Computed values

* TiTa4 [R-3m]: PBEsol+DMFT maximum long-time d-shell magnetic moment in the paramagnetic phase 0.232 μB, largest instantaneous d-electron local moment 1.619 μB, effective mass enhancement 1.059
* AgMgIn4Se8 [#160]: r2SCAN+rVV10 average Bader volume per Ag atom 23.2 Å3, average Bader volume per Mg atom 6.0 Å3, average Bader volume per In atom 18.0 Å3, average Bader volume per Se atom 32.1 Å3
* Y3Mg2RhIr2In [#38]: r²SCAN mean net atomic charge of Y from Bader analysis 1.65 e, mean net atomic charge of Mg from Bader analysis 1.44 e, mean net atomic charge of Rh from Bader analysis -2.58 e, mean net atomic charge of Ir from Bader analysis -2.60 e, mean net atomic charge of In from Bader analysis -0.06 e
* film of W on diamond(110): r²SCAN interfacial energy 4.24 J/m^2
* WMo2Se4S2 [#156]: r2SCAN and r2SCAN+rVV10 ion-clamped dielectric constant 11.6, ionic permittivity 0.21, refr. index 3.40, Δn 1.497, normal-incidence reflectance below the band gap 0.298, electronic contribution to the polarizability 34.1 Å³ per formula unit
* Ce2TeF4 [#166]: r2SCAN+U per-atom electron population of the occupied Te(5p) states 4.6, band center ε_5p − E_VBM of occupied Te states -1.62 eV, per-atom electron population of the occupied F(2p) states 5.5, band center ε_2p − E_VBM of occupied F states -6.02 eV
* Mn2FeGa3 [#123]: TPSS (remark: doubtful) net spin moment 0.47 μB per atom
* Ba5Sc2Ru2O13 [#63]: HSE06 calculated minimum direct energy gap 2.24 eV
* magnesium phosphide [#167]: r²SCAN V/N 20.8 Å³/atom [experiment: Mg3P2 (Pn-3m): volume 20.75 Å³/atom (diffraction)]
* Bi6TiV2O16 [#5]: r2SCAN shifted to the HSE06 gap direct absorption edge (α = 1 μm⁻¹) 3.95 eV, calculated absorption onset energy minus bandgap 0.48 eV, direct absorption edge (α = 10 μm⁻¹) 4.39 eV, direct contribution to the absorption coefficient at 589 nm 0.00 per μm, limiting efficiency of a 0.5-micrometre-thick solar cell based on the direct absorption spectrum 0.8 %
* Rb3HgGe2Br9 [P-3m1]: r2SCAN+rVV10 germanium electric field gradient (V_zz) -0.23 ×10²¹ V/m², η_Q(Ge) 0.00, size of the Ge NMR quadrupolar coupling C_Q 1.10 MHz, highest NQR transition frequency for Ge 0.183 MHz
* Y5PtAu2 [#55]: r²SCAN calculated bandgap 0.00 eV